DFT results

RaCa6O17P4 [R-3m, No. 166] / r2SCAN / E_f: -3.2 eV per atom
Ag4CdAs2 [R-3m, No. 166] / HSE06 (remark: doubtful: it includes the strain energy of another functional's geometry) / E_f: 0.1 eV per atom
Sr6Sb2AsBr3 [C2/m, No. 12] / r2SCAN / E_f: -1.8 eV per atom
β-Al2TiO5 [Cmcm] / HSE06 / E_f: -3.2 eV per atom [experimental value: formation enthalpy = -2607.1 kJ/mol (rhomb, 298 K)]
In3K2 [I4/mmm, No. 139] / r2SCAN / E_f: -0.3 eV per atom
Cu3MnNi4 [Fmm2, No. 42] / PBEsol / E_f: 0.0 eV per atom
monoclinic WO2 [P2_1/c, No. 14] / r2SCAN / E_f: -2.1 eV per atom [experimental value: formation enthalpy = -589.9 kJ/mol]
GaHgCsS3 [C2/c, No. 15] / r2SCAN+rVV10 / E_f: -0.9 eV per atom
ScBS3 [R-3c, No. 167] / PBEsol / E_f: -1.1 eV per atom
Ca4Sb6O19 [I23, No. 197] / r2SCAN / E_f: -2.1 eV per atom
WHfN2 [P4/mmm, No. 123], no spin / r2SCAN / E_f: -0.8 eV per atom
AlNiZr2 [Pmm2, No. 25] / optB86b-vdW / E_f: -0.3 eV per atom
Ba3GeS5 [Pnma, No. 62] / optB86b-vdW / E_f: -1.7 eV per atom
Pb3Co2 [P-3m1, No. 164] / PBEsol / E_f: 0.4 eV per atom
Sn8CuNi [C222, No. 21] / r2SCAN / E_f: 0.1 eV per atom
Zn2HgS2Te [Imm2, No. 44] / LDA (remark: doubtful: it includes the strain energy of another functional's geometry) / E_f: -0.5 eV per atom
10H-ZnS [P6_3mc, No. 186] / r2SCAN / E_f: -1.0 eV per atom [experimental value: ZnS (zinc blende, F-43m): formation enthalpy = -203 kJ/mol, or -1.05 eV/atom (298 K)]
SrFe4As12 [Im-3] / r2SCAN / E_f: -0.3 eV per atom
FeCrO3 [R-3c], random alloy / r2SCAN+U / E_f: -2.0 eV per atom
InZn3YO6 [R3m, No. 160] / PBEsol / E_f: -1.8 eV per atom
TiSrBaS4 [P2_1/m, No. 11] / r2SCAN+rVV10 / E_f: -2.1 eV per atom
Ti2GeO2 [P6_3/m, No. 176] / r2SCAN / E_f: -2.1 eV per atom
BaK2GeO4 [I-4, No. 82] / r2SCAN / E_f: -2.1 eV per atom
Ni2AgMo [Pmm2, No. 25] / BLYP (remark: doubtful: it includes the strain energy of another functional's geometry) / E_f: 0.3 eV per atom